Calculated properties

Task: estimate the DFT (r2SCAN) result for trigonal AlCaLiN2 (space group P3m1).
Answer: calculated Kane energy at the minimum direct band gap 2.11 eV

Q: What does r²SCAN+rVV10 give for B2NP (space group P-6m2) (at 6 GPa)?
A: The reciprocal of the direction-averaged inverse hole effective mass is 0.104 m0.

Task: estimate the GW (G0W0@PBEsol) result for hexagonal GaN (-1% biaxial strain in the (0001) plane).
Answer: calculated lowest direct bandgap 3.212 eV
As measured, unstrained GaN (P63mc) has a band gap of 3.4 eV (bulk).

Task: estimate the PBEsol+D3 result for a 2D form of Janus SnSSe (space group P3m1) (1 layer).
Answer: cleavage energy E_cl 0.36 J m⁻²

Q: What does MACE-MPA-0 (machine-learned potential) give for HfNbO4 (space group P-4m2) (-1.5% uniaxial strain along [100])?
A: The strain energy is 1.448 meV per atom and the uniaxial stress σ (positive in tension) is -2.799 GPa.

Q: What does hybrid DFT (HSE06) give for hexagonal K2GeF6 (space group P63mc)?
A: The calculated E_g is 8.79 eV.

Q: What does DFT (LDA) give for hexagonal AlRh (space group P63/mmc)?
A: The formation energy per atom is -0.73 eV/atom.
As measured, AlRh (Pm-3m) has a formation enthalpy of -212.7 kJ/mol (powder, direct synthesis calorimetry).

Task: estimate the DFT (PBE) result for tetragonal ordered CsNi2As1.5P0.5 (space group P4mm).
Answer: density 5.48 g/cm^3, energy above the lowest-energy combination of other phases 23 meV per atom, cohesive energy 3.70 eV/atom and density of states at the Fermi level 0.52 per eV per atom